r2SCAN+rVV10 with HSE06 band edges predicts that a film of Ta<sub>2</sub>Se<sub>3</sub>(10-1) on BaPbO<sub>3</sub>(121) (remark: this method failed a lab check: a barrier's change between two metals on one substrate) has an electron barrier of -1.12 eV and a hole barrier of 1.63 eV.
r2SCAN+rVV10 gives the Sc5 Se8 (20-1) surface [C2/m] (terminated by a half-occupied layer of Sc, with 3 Se beneath) a work function of 4.94 eV.
r²SCAN predicts that La2RuRh3Ge4 [P-4m2] has a nearest neighbours (Rh–Ge) of 2.44 Å, a nearest neighbours (Ru–Ge) of 2.44 Å and a nearest neighbours (La–Ge) of 3.28 Å.
r²SCAN predicts that B2 TiRe has an energy of formation of -0.43 eV per atom.
r2SCAN+rVV10 predicts that Bi2 Sn3 Te6 [R-3m] has a net moment of 0.00 μB per atom.
r²SCAN predicts that Ga1 Mg2 Si1 Sr1 [I4mm] has a field gradient Vzz (Sr) of 2.48 ×10²¹ V/m², a field gradient's asymmetry (Sr) of 0.00, a quadrupole coupling size (Sr) of 18.3 MHz, a highest NQR line (Sr) of 3.05 MHz, a field gradient Vzz (Mg) of -0.77 ×10²¹ V/m² and a field gradient's asymmetry (Mg) of 0.41.
r²SCAN gives In1 Ru4 Sc5 [P4/mmm] a volume of 17.5 Å³ per atom.
r2SCAN+rVV10, without spin-orbit coupling, over all directions predicts that S1 Se1 Zr1 [P3m1] has a mean electron mass of 0.68 electron masses.
HSE06 + spin-orbit coupling predicts that holes in rock-salt AgF [Fm-3m] has a Seebeck coefficient at 600 K (doping 1e+18 per cm³) of 891 μV/K, a Seebeck coefficient at 600 K (doping 1e+19 per cm³) of 692 μV/K, a Seebeck coefficient at 600 K (doping 1e+20 per cm³) of 494 μV/K and a Seebeck coefficient at 600 K (doping 1e+21 per cm³) of 295 μV/K.
PBEsol gives In1 Sb2 Te1 [P-1] (-1.5% equibiaxial strain in (010)) an energy relative to the unstrained cell of 3.812 meV/atom and a mean in-plane stress, positive in tension of -1.344 GPa.
r²SCAN predicts that Bi1 Ca1 O6 Rh1 [P-31c] has a quadrupole coupling size (Bi) of 192 MHz, a highest NQR line (Bi) of 32.0 MHz, a field gradient Vzz (O) of -8.28 ×10²¹ V/m², a field gradient's asymmetry (O) of 0.77, a quadrupole coupling size (O) of 5.12 MHz and a highest NQR line (O) of 1.41 MHz.
rVV10 predicts that 1T-MoTe2 [P-3m1] has a volume of 26.6 Å³ per atom. Measurements on MoTe2 (P63/mmc) find a volume of 24.96 Å³/atom (diffraction).